Computed values

HgSe (#36)
functional: PBEsol
volume: 28.9 Å³ per atom
measured: HgSe (F-43m): volume = 28.07 Å³/atom (diffraction)

MnFe2Zn3 (Cmmm)
functional: PET-OMat-S (machine-learned potential)
volume: 12.9 Å³ per atom

In$_2$ZnSiN$_4$ (#6)
functional: r²SCAN
volume: 13.1 Å³ per atom

La$_3$NiGe$_3$ (#12)
functional: r²SCAN
volume: 24.1 Å³ per atom

AlInBi$_4$Se$_8$ (#10)
functional: r²SCAN
volume: 27.6 Å³ per atom

Cs$_2$W$_3$O$_9$(TeO$_3$) (#173)
functional: optB86b-vdW
volume: 16.1 Å³ per atom
measured: volume = 16.03 Å³/atom (296 K, diffraction)

BaCoTeO$_6$ (#149)
functional: r²SCAN+U
volume: 14.4 Å³ per atom

MoN$_2$F$_5$ (#71)
functional: r²SCAN+U+rVV10
volume: 16.0 Å³ per atom

AuCoO$_2$ (#194), -2.25% uniaxial strain along [0001]
functional: HSE06
volume: 10.8 Å³ per atom

Y2Ru2Si2C (C2/m)
functional: r²SCAN
volume: 16.8 Å³ per atom

Nb4Se9I4 (P4/nmm)
functional: r²SCAN+rVV10
volume: 31.1 Å³ per atom

CsVSe$_3$ (#20)
functional: r²SCAN+rVV10
volume: 27.9 Å³ per atom